* Cs₂Ag₂Cd (space group R3̄m): r²SCAN+rVV10 E_hull 31 meV/atom, cohesive energy (E_coh) 1.85 eV atom⁻¹, DOS at the Fermi level 0.47 per eV per atom, band value of the electronic specific heat coefficient 5.50 mJ/(mol K²), density 4.30 g/cm^3
* Cu₈Zn₂Si (space group C2/m): r2SCAN E_hull 14 meV/atom, cohesive energy (E_coh) 3.59 eV atom⁻¹, DOS at the Fermi level 0.26 per eV per atom, band value of the electronic specific heat coefficient 6.8 mJ/(mol K²), density 8.50 g/cm^3
* Ni₃In (space group Pm3̄m), +2.4% [001] uniaxial strain, lateral dimensions fixed: PBEsol+DMFT Sommerfeld coefficient 28.148 mJ/(mol K²) [observed: Ni3In (P63/mmc): Sommerfeld coefficient = 51.6 mJ/(mol K²) (with the phonons' share taken from Ni₃Sn, at a low temperature, from the heat capacity, on a sintered polycrystal)]
* CaCo₃Rh₃As₄ (space group P6̄m2): r2SCAN E_hull 83 meV/atom, cohesive energy (E_coh) 4.48 eV atom⁻¹, DOS at the Fermi level 0.46 per eV per atom, band value of the electronic specific heat coefficient 12.0 mJ/(mol K²), density 8.44 g/cm^3
* Zr₂TiAl₃ (space group P6₃/mmc), (101̄0) facet, 4.7-Å-thick slab: PBEsol+DMFT Sommerfeld coefficient 26.766 mJ/(mol K²)
* D03 Mg₃Y: r2SCAN lowest zone-centre optic mode frequency (negative when imaginary) 181.5 cm⁻¹, mean linear thermal expansivity at 300 K 16.85 ppm/°C, mode-averaged Grüneisen parameter at T = 300 K 1.348, isobaric heat capacity at 300 K 96.64 J/(mol K), S(298.15 K) 130.60 J/(mol K)
* MnCo2Al2Ga2 (space group F222): PBEsol+DMFT Sommerfeld coefficient 39.193 mJ/(mol K²)
* La₄BiCl₅ (space group C2/m): r²SCAN+rVV10 E_hull 138 meV/atom, cohesive energy (E_coh) 4.68 eV atom⁻¹, DOS at the Fermi level 0.43 per eV per atom, band value of the electronic specific heat coefficient 10.2 mJ/(mol K²), density 5.11 g/cm^3, formation energy with SOC -2.072 eV atom⁻¹
* Ni₂Pt₅Zn (space group Pbam): r2SCAN E_hull 24 meV/atom, cohesive energy (E_coh) 5.12 eV atom⁻¹, DOS at the Fermi level 0.74 per eV per atom, band value of the electronic specific heat coefficient 13.92 mJ/(mol K²), density 17.18 g/cm^3, formation energy with SOC -0.212 eV atom⁻¹
* Co3C (space group Pnma): r2SCAN isochoric molar heat capacity at 50 K 11.6 J/(mol K), isochoric molar heat capacity at 100 K 40.8 J/(mol K), isochoric molar heat capacity at 200 K 72.0 J/(mol K), isochoric molar heat capacity at 298 K 84.8 J/(mol K), isochoric molar heat capacity at 600 K 95.6 J/(mol K), isochoric molar heat capacity at 1000 K 98.0 J/(mol K)
* Zr₂CuAl (space group P4/mmm): r2SCAN E_hull 64 meV/atom, cohesive energy (E_coh) 5.03 eV atom⁻¹, DOS at the Fermi level 0.55 per eV per atom, band value of the electronic specific heat coefficient 5.12 mJ/(mol K²), density 6.28 g/cm^3
* Sr₃Ta₂O₇ (space group I4/mmm): r2SCAN E_hull 78 meV/atom, cohesive energy (E_coh) 6.53 eV atom⁻¹, DOS at the Fermi level 0.20 per eV per atom, band value of the electronic specific heat coefficient 5.8 mJ/(mol K²), density 7.31 g/cm^3, formation energy with SOC -3.095 eV atom⁻¹